First-principles data

Crystal, Symmetry, System, Theory, Result, experiment
(110) InCu₄Sc surface, F4̄3m, half a layer of Cu termination above ScCu₂In, DFT (r2SCAN), outward relaxation of surface Cu atoms relative to the slab center -0.24 angstrom, -
AuNaC₂, P4/mmm, -, DFT (r2SCAN), formation enthalpy 0.13 eV per atom, -
BaCrP2O7, P-1, -, r2SCAN+U, per-atom electron population of the occupied O(2p) states 5.0; centroid of the occupied O 2p PDOS (E_VBM = 0) -4.98 eV, -
PN₄H₈I, P4/nbm, -, r2SCAN+rVV10, distance between the nearest nitrogen and hydrogen atoms 1.01 angstrom; distance between the nearest phosphorus and nitrogen atoms 1.62 angstrom; distance between the nearest hydrogen and iodine atoms 2.73 angstrom, -
Au₂Ir₆TaY₇, Imm2, far pair, r2SCAN+SOC, N(E) within ~0.4 eV of E_F 0.551 states/eV per atom, -
MoNiO₄, P2₁/c, -, r2SCAN+U, largest local spin moment inside an integration sphere 1.70 μ_B; stabilization energy of the best altermagnetic state over the best competing magnetic state -4.1 meV per magnetic atom, "MoNiO4 (C2/m): ordered moment 1.45 μB (for Ni, 1.5 K, neutron powder diffraction)"
(011̄2) Bi₈Te₃ surface, R3̄m, Bi termination above Bi and Te, r2SCAN+rVV10, vacuum work function 4.28 eV, -
Mg2ZrPd3, P4/mmm, -, DFT (r2SCAN), incompressibility K 110 GPa, -
Bi₆AuPt, R3̄, -, r2SCAN+rVV10, ε_2 at 0.5 eV excluding the intraband (Drude) term 145; ε_2 at 0.75 eV excluding the intraband (Drude) term 106; ε_2 at 1 eV excluding the intraband (Drude) term 66; ε_2 at 1.25 eV excluding the intraband (Drude) term 51; ε_2 at 1.5 eV excluding the intraband (Drude) term 35; ε_2 at 2 eV excluding the intraband (Drude) term 22, -
Sn2Te5, C2/m, -, SevenNet-l3i5 (machine-learned potential), lowest zone-center optical phonon frequency (negative if imaginary) 11.94 cm⁻¹, -
Ge₂S₂SeTe, Pm, +1.5% biaxial strain in the (100) plane, r2SCAN+D3(BJ), V/N 23.3 Å³/atom, -
amorphous Si91Mg9 oxynitride with 16% N, -, -, a learned potential, mass density 2.441 g/cc; number density (ρ_N) 73.371 atoms/nm³; coordination number averaged over all cations 4.045, -